First-principles data

crystal & space group & case & method & remark & result & expt. \\
\hline
CsAgHgTe2 & I-4m2 & - & HSE06 & - & calculated E_g^dir 1.02 eV & - \\
CsVMoCl6 & P3m1 & - & r2SCAN+U & - & net magnetization 0.00 μ_B/atom & - \\
ScPtSi & Pnma, orthorhombic & - & PBE & - & net magnetization 0.00 μ_B/atom & - \\
BaCd3F8 & Pm-3m & - & PBEsol & doubtful: the cell and its end members may not have kept one structure & formation energy referenced to the Fm-3m phases of CdF2 and BaF2 57.24 meV atom⁻¹ & - \\
LaCrN2 & P4/mmm, tetragonal & - & PBE & - & mean atomic volume 13.3 Å^3/atom & - \\
Cs2Sn2O3 & R-3m, rhombohedral & - & r2SCAN, averaged at 300 K & - & average hole effective mass 0.31 m0 & - \\
Ni2In-type Mg2Sn & P63/mmc & - & PET-OMAD-S (machine-learned potential) & - & frequency of the lowest Γ-point optical mode (negative values denote imaginary frequencies) 56.03 1/cm & - \\
antipovite (Cu5O2(PO4)2) & - & - & r²SCAN & - & mean Li half-cell voltage on discharge to 0.05 V 1.45 V; Li storage capacity down to 0.05 V 1415 mAh/g; ΔV/V_0 after Li uptake to a lower cutoff of 0.05 V 135 % & - \\
α-copper gallium oxide & - & at 15 GPa & PBEsol & - & calculated minimum direct band gap 2.057 eV & CuGaO2 (Pna21) at ambient pressure: band gap 1.47 eV (powder, diffuse reflectance absorption edge) \\
ScZrCuZn & F-43m, cubic & - & r²SCAN & - & calculated band gap E_g 0.00 eV & - \\
MnV2O6 & C2 & - & r²SCAN & - & theoretical density 2.04 g/cm³; ΔE vs. competing phases 76 meV atom⁻¹; E_coh per atom 5.68 eV/atom & - \\
Li2TiN2 & P-3m1, trigonal & - & PBE & - & formation energy per atom -1.05 eV/atom & - \\